Computed values

Al2Te3 (Imm2) / DFT (PBEsol) / volume 31 Å³ per atom
C8H18N2O4 (C2/m) / r2SCAN+D3(BJ) (remark: doubtful: two programs disagree under rVV10) / unit-cell parameter b 6.847 Å; vs measured: a = 13.17, b = 7.182, c = 5.798 Å (single crystal, 298 K, single-crystal X-ray diffraction, on the paper's own axes)
Au3Ba6N2 (No. 139) / r2SCAN meta-GGA / optical absorption per unit volume of a small spherical particle in water between 400 and 700 nm 26 μm²/μm³ / optical absorption per unit volume of a small spherical particle in water between 700 and 1350 nm 16 μm²/μm³
GaAlSb2S6 (R3m) / DD-r2SCANH / calculated Eg 1.1 eV
UPd2Al3 (P6/mmm), (11-20) surface / r2SCAN meta-GGA / γ_surf 1.6 J/m²
Ga2STe2 (No. 9) / DFT (PBEsol) / ΘD (elastic) 205.1 K
MoV3Rb2F12 (No. 166) / HSE06 hybrid DFT / calculated band gap in one spin channel 8.37 eV
Ti3O (No. 167) / DFT-LDA / lowest optical phonon frequency at Γ (imaginary shown as negative) 154.8 cm^-1
Co2Ni2Te5 (No. 2) / r2SCAN meta-GGA / calculated Eg 0.0 eV
NiPd2Mn2Co3 (No. 115) / PBEsol+DMFT / max. long-lived d moment (PM state) 3.724 μB / largest instantaneous d-shell magnetic moment 3.845 μB
Zr8NbBi2 (C2/m) / r2SCAN meta-GGA / elastic stiffness constant C44 6.4 GPa / elastic stiffness constant C55 42.9 GPa / elastic stiffness constant C66 44.0 GPa / elastic stiffness constant C15 -8.0 GPa / elastic stiffness constant C25 6.4 GPa / elastic stiffness constant C35 4.6 GPa
ZnCu2GeSe2S2(100) (No. 42), terminated by a half layer of Cu2S2, with ZnGeSe2 beneath / r2SCAN meta-GGA / outward relaxation of surface S atoms relative to the slab center 0.18 Å / outward relaxation of surface Cu atoms relative to the slab center -0.49 Å
orthorhombic SnS(100) covered by tetragonal NaMgAs(101) / r2SCAN+rVV10 with HSE06 band edges / valence band discontinuity ΔEv (positive if higher in NaMgAs) 0.208 eV / conduction band discontinuity ΔEc (positive if higher in NaMgAs) 0.735 eV
RhSrGe3 (No. 107) / r2SCAN meta-GGA / E_form -0.6 eV/atom
cubic AlP(100) deposited on tetragonal SrO2(001) / r2SCAN+rVV10 / work of separation W_sep 1.32 J/m² / shortest interatomic distance across the interface 1.76 Å / dipole potential step across the interface 1.16 eV
Ba4GeSiS8 (No. 26) / r2SCAN and r2SCAN+rVV10 (remark: signs depend on the cell's orientation) / lattice-mediated part of the Pockels coefficient r42 -0.61 pm/V / lattice-mediated part of the Pockels coefficient r51 0.37 pm/V / lattice-mediated part of the Pockels coefficient r23 -0.19 pm/V / lattice-mediated part of the Pockels coefficient r13 -0.36 pm/V / lattice-mediated part of the Pockels coefficient r33 -0.02 pm/V
monolayer InSe on VSe2 / r2SCAN+rVV10 / energy per unit area to separate the interface into unrelaxed slabs 0.249 J/m² / height of the monolayer above the substrate surface 3.415 Å / contact work function 5.225 eV / change in E_vac after adding the 2D layer -0.100 eV
Ca2BiGaO6 (P21/c), electrons / r2SCAN+SOC / Seebeck coefficient α for a doping density of 1e+18/cm³ at 300 K -431 μV/K / Seebeck coefficient α for a doping density of 1e+19/cm³ at 300 K -238 μV/K / Seebeck coefficient α for a doping density of 1e+20/cm³ at 300 K -84 μV/K / Seebeck coefficient α for a doping density of 1e+21/cm³ at 300 K -24 μV/K
TePI (No. 156) / rVV10 / K0 30 GPa
Ag5SrSe4 (No. 71) / r2SCAN meta-GGA / plasma frequency 2.13 eV / vF,rms 2.88 ×10⁵ m/s / ρλ 34.6 ×10⁻¹⁶ Ω m² / ħω_p,min 1.08 eV / maximum plasma frequency 2.75 eV / resistivity–mean free path product along the best axis 23.7 ×10⁻¹⁶ Ω m²
Cu2Al2S3Te (C2), +2.25% biaxial strain in the (100) plane / HSE06 hybrid DFT / calculated Eg (direct) 2.301 eV
CaSr4S5 (No. 139), evaluated at temperature T = 300 K / r2SCAN+rVV10 / κph 8.9 W/(m K) / isotopically pure lattice thermal conductivity 9.0 W/(m K) / lattice thermal conductivity of a polycrystal with 100 nm grains 5.0 W/(m K) / lattice contribution to the thermal diffusivity 6.0 mm²/s / CV/V 1.48 MJ/(m³ K) / heat-capacity-weighted anharmonic linewidth (% of frequency) 1.2
half-Heusler RhThSb(111), Th-terminated, with Rh beneath, from the bulk band edges / HSE06 hybrid DFT / VBM depth below vacuum 3.1 eV
orthorhombic Ta3N5(001) covered by β-Ba2TiO4(10-1) / r2SCAN+rVV10 with HSE06 band edges / valence band discontinuity ΔEv (positive if higher in Ba2TiO4) -1.70 eV / conduction band discontinuity ΔEc (positive if higher in Ba2TiO4) 1.83 eV